With r2SCAN+rVV10, we obtain for SrP (space group P-62m) a C11 of 87.2 GPa, a C12 of 34.6 GPa, a C13 of 28.4 GPa, a C33 of 90.0 GPa and a C44 of 33.1 GPa.
With DFT (r2SCAN), we obtain for Ca5Ga2As (space group I4/mcm) a Fermi-level density of states of 0.48 per eV per atom.
Calculations on PdSrBaO₃ (space group Imm2, No. 44) with DFT (r2SCAN) (remark: signs depend on the cell's orientation) yield a SHG coefficient d32 of -15.0 pm/V, a SHG coefficient d31 of 1.98 pm/V and a SHG coefficient d33 of -1.23 pm/V.
With DFT (r2SCAN), we obtain for Zn₁₄AgHf (space group Amm2, No. 38) a spectral reflectance R(λ) at 450 nm of 72 %, a spectral reflectance R(λ) at 550 nm of 71 %, a spectral reflectance R(λ) at 633 nm of 71 % and a spectral reflectance R(λ) at 650 nm of 71 %.
With r2SCAN+rVV10, we obtain for C₁₈H₁₇N₃O₂ (space group P1̄, No. 2) a hole effective mass mh* at 7° from the (001) normal of 14 mₑ and a hole effective mass at 12° from the a axis of 47 mₑ.
With SevenNet-l3i5 (machine-learned potential), we obtain for TaTi₅N₆ (space group P3̄m1, No. 164) a formation energy from the elements of -1.65 eV atom⁻¹.
Calculations on the Ir₂Sr(111) surface (space group Fd3̄m, No. 227) (terminated by a half-occupied layer of Ir, with Sr beneath) with DFT (r2SCAN) yield a direction-averaged surface stress (tensile positive) of 1.5 N/m.
With r2SCAN with HSE06 band edges, we obtain for CoLa on SiO₂ (remark: a learned potential made the glass; doubtful) a barrier height ΦBp of 6.33 eV.
Calculations on C₂H₄LiO₅P (space group P2₁/c, No. 14) with hybrid DFT (HSE06) yield a calculated bandgap energy of 7.03 eV.
With MACE-MPA-0 (machine-learned potential), we obtain for trirutile VTa₂O₆ ((100) in-plane biaxial strain of +2%) (remark: not the ground state) a volume of 12.2 A^3/atom. When unstrained VTa2O6 (P42/mnm) is measured, the volume is 11.05 Å³/atom (diffraction).
Calculations on MgPSe2S (space group C2/m) with r2SCAN+rVV10 yield an electron occupation of the 3p subshell per phosphorus atom of 3.0, an electron occupation of the 4p subshell per selenium atom of 4.7, a DOS-weighted average of E − E_VBM over occupied Se 4p states of -2.09 eV, an electron occupation of the 3p subshell per sulfur atom of 4.8 and a DOS-weighted average of E − E_VBM over occupied S 3p states of -2.69 eV.
Calculations on chalcopyrite ZnSiAs₂ (space group I4̄2d, No. 122) with B3LYP yield a static relative permittivity of 12.5.